{"formula": "SrCa7Mn6Ti2O20", "sg": "P1", "xc": "hybrid DFT (HSE06)", "calculated Eg (one spin channel) [eV]": 2.90}
{"formula": "B4 MgSe", "case": "Al_Mg, in the growth regime where the defect forms most readily", "xc": "r2SCAN+rVV10 with HSE06 band edges", "remark": "further charges may be stable", "formation energy for EF in the middle of the band gap [eV]": -0.28}
{"formula": "MgSn4Sr2Zn3", "sg": "No. 115", "xc": "DFT (r2SCAN)", "spectral reflectance R(λ) at 450 nm [%]": 59, "spectral reflectance R(λ) at 550 nm [%]": 55, "spectral reflectance R(λ) at 633 nm [%]": 49, "spectral reflectance R(λ) at 650 nm [%]": 48}
{"formula": "P42/mnm MoO2(101) on R-3m GeSb2Te4(0001)", "xc": "r2SCAN+rVV10", "minimum atom–atom distance between film and substrate [Å]": 2.80}
{"formula": "W5Mo7", "sg": "C2/m", "xc": "DFT (r2SCAN)", "volume-specific absorption cross-section σ_abs/V of a small sphere in H₂O (400–700 nm) [μm²/μm³]": 9.2, "volume-specific absorption cross-section σ_abs/V of a small sphere in H₂O (700–1350 nm) [μm²/μm³]": 5.0}
{"formula": "KLi6O6W", "sg": "No. 166", "xc": "r2SCAN+U", "electron effective mass m* [mₑ]": 10.00}
{"formula": "C5Co3Sr4", "sg": "No. 2", "xc": "DFT (r2SCAN)", "per-atom electron population of the occupied Co(3d) states": 7.8, "VBM-referenced center of mass of the occupied Co 3d partial DOS [eV]": -2.14, "per-atom electron population of the occupied C(2p) states": 3.5, "VBM-referenced center of mass of the occupied C 2p partial DOS [eV]": -4.49}
{"formula": "fluorite-type SrCl2", "sg": "Fm-3m", "case": "+1.2% biaxial strain in the (111) plane", "xc": "DFT (r2SCAN)", "remark": "without LO-TO splitting", "highest Γ-point phonon frequency [1/cm]": 182}
{"formula": "Ru2Si3", "sg": "Pbcn", "xc": "HSE06+SOC", "Seebeck coefficient Sa of the undoped material at 600 K [μV/K]": 776, "Seebeck coefficient Sa of the undoped material at 900 K [μV/K]": 526, "undoped thermopower at 600 K with ∇T along b [μV/K]": 862, "undoped thermopower at 900 K with ∇T along b [μV/K]": 608, "Seebeck coefficient along c at zero doping and T = 600 K [μV/K]": -40, "Seebeck coefficient along c at zero doping and T = 900 K [μV/K]": -52}
{"formula": "Cu2NiO7Sr2Y", "sg": "No. 46", "xc": "r2SCAN+U", "density of states effective mass for electrons [mₑ]": 1.9, "NC (300 K) [cm⁻³]": 6.3e+19, "CB1–CB2 separation within the CBM spin channel [eV]": 0.00, "effective mass of holes [mₑ]": 0.66, "valence-band density-of-states effective mass [mₑ]": 2.1, "Nv at 300 K [cm⁻³]": 7.8e+19}
{"formula": "BClO3Zn2", "sg": "No. 167", "xc": "hybrid DFT (HSE06)", "calculated band gap Eg [eV]": 5.4}
{"formula": "Ga3LaRh2", "sg": "No. 63", "xc": "DFT (r2SCAN)", "Im ε_inter at ħω = 3 eV": 9.9, "Im ε_inter at ħω = 5 eV": 8.4}
{"formula": "Al4P6S18", "sg": "No. 5", "case": "positive charge carriers (holes)", "xc": "HSE06+SOC", "max. power factor/τ (T = 300 K) [×10¹⁰ W/(m K² s)]": 14, "max. power factor/τ (T = 600 K) [×10¹⁰ W/(m K² s)]": 25, "max. power factor/τ (T = 900 K) [×10¹⁰ W/(m K² s)]": 28}
{"formula": "BiC2GeTi4", "sg": "No. 187", "xc": "DFT (r2SCAN)", "reflection dip wavelength λ_dip [nm]": 440, "reflectance at the dip minimum [%]": 43}
{"formula": "Pd5SiZn2", "sg": "No. 55", "xc": "DFT (r2SCAN)", "G [GPa]": 57.0, "modulus of elasticity [GPa]": 154, "lateral contraction ratio ν": 0.35, "mass per unit volume [g/cm3]": 10.2, "K [GPa]": 167, "universal elastic anisotropy (AU)": 0.51}
{"formula": "NaRb2S2SbSe2", "sg": "No. 42", "xc": "DFT (r2SCAN)", "ion-clamped dielectric constant": 4.16}
{"formula": "Nb2MoRh", "sg": "P4/mmm", "xc": "DFT (r2SCAN)", "formation enthalpy [eV atom⁻¹]": -0.3}
{"formula": "HfInNTi", "sg": "No. 164", "xc": "DFT (r2SCAN)", "unit-cell edge length a [Å]": 3.163, "cell length c [Å]": 14.39, "mass per unit volume [g/cm3]": 9.462, "average nearest-neighbor distance ⟨dNN⟩ [Å]": 2.374}
{"formula": "YbAl2", "sg": "Fd-3m", "xc": "vdW-DF2", "formation enthalpy [eV atom⁻¹]": -0.4}
{"formula": "C8H6S2", "sg": "No. 14", "xc": "r2SCAN+D3(BJ)-ATM", "formation enthalpy [eV atom⁻¹]": 0.0}
{"formula": "Cu3Rh4", "sg": "No. 139", "xc": "DFT (r2SCAN)", "Cu–Cu nearest-neighbor distance [Å]": 2.48, "nearest-neighbour bond length d(Rh–Cu) [Å]": 2.62, "Rh–Rh nearest-neighbor distance [Å]": 2.63}
{"formula": "CuBiZrS4", "sg": "Imma", "case": "at 2 GPa", "xc": "hybrid DFT (HSE06)", "calculated band gap Eg [eV]": 0.9}
{"formula": "NbTa4Ti2", "sg": "No. 2", "xc": "DFT (r2SCAN)", "real dielectric function ε1(633 nm)": -4.6, "imaginary part of the dielectric function at 633 nm": 13}
{"formula": "sphalerite SeZn", "case": "(V_Zn–In_Zn) defect complex", "xc": "hybrid DFT (HSE06)", "remark": "the host may rearrange around In_Zn–v_Zn(+1); the host may rearrange around v_Zn(+1)", "binding energy (Fermi energy at the valence band edge, energy cost of separating the pair) [eV]": 0.22}
{"formula": "AgKSe4Tb2", "sg": "No. 63", "xc": "r2SCAN+rVV10", "mass per unit volume [g/cm3]": 6.14, "energy relative to competing phases [meV/atom]": 19}
{"formula": "HfZr2As2", "sg": "P4/mbm", "xc": "DFT (r2SCAN)", "Hf 5d projected DOS at the Fermi level (states/eV per Hf atom)": 0.66, "Zr 4d projected DOS at the Fermi level (states/eV per Zr atom)": 0.45, "As 4s projected DOS at the Fermi level (states/eV per As atom)": 0.011, "As 4p projected DOS at the Fermi level (states/eV per As atom)": 0.076}
{"formula": "P4/mmm TiAlN2(110) [rock salt (100)] on P63mc BeO(10-10)", "xc": "r2SCAN+rVV10", "remark": "this method failed a lab check: work of separation", "work per unit area to separate the interface into two free surfaces [J m-2]": 1.19}
{"formula": "In2(C2O4)3·6H2O", "sg": "No. 14", "xc": "r2SCAN+rVV10", "hole effective mass at 10° from the a axis [mₑ]": 7.2, "mh* (10° from c*) [mₑ]": 26, "hole effective mass along b [mₑ]": 37}
{"formula": "AgGaOS", "sg": "No. 14", "case": "positive charge carriers (holes)", "xc": "HSE06+SOC", "300 K Seebeck coefficient when doped to 1e+18 carriers per cubic centimeter [μV/K]": 709, "300 K Seebeck coefficient when doped to 1e+19 carriers per cubic centimeter [μV/K]": 511, "300 K Seebeck coefficient when doped to 1e+20 carriers per cubic centimeter [μV/K]": 314, "300 K Seebeck coefficient when doped to 1e+21 carriers per cubic centimeter [μV/K]": 129}
{"formula": "amorphous In30.6Ga5.1Hf3.5O60.7", "xc": "r2SCAN+rVV10", "remark": "a learned potential made the glass", "Cahill-Pohl minimum thermal conductivity at 300 K [W m⁻¹ K⁻¹]": 0.91, "Cahill–Pohl κ_min in the high-temperature limit [W m⁻¹ K⁻¹]": 1.0, "longitudinal elastic wave speed [km/s]": 5.00, "transverse speed of sound [km/s]": 2.53}
{"formula": "Pd5SnY", "sg": "No. 123", "xc": "DFT (r2SCAN)", "G [GPa]": 47.2, "modulus of elasticity [GPa]": 127, "lateral contraction ratio ν": 0.34, "mass per unit volume [g/cm3]": 9.76, "K [GPa]": 135, "universal elastic anisotropy (AU)": 0.63}
{"formula": "F3Sb", "sg": "No. 40", "case": "external pressure of 1 GPa", "xc": "DD-RSH-CAM", "remark": "doubtful: the step to a band edge, which was taken from another method's bands, may not hold here", "calculated band gap Eg [eV]": 7.4, "experiment": "F3Sb (Ama2) at ambient pressure: optical gap 4.3 eV (UV-vis-NIR absorption edge)"}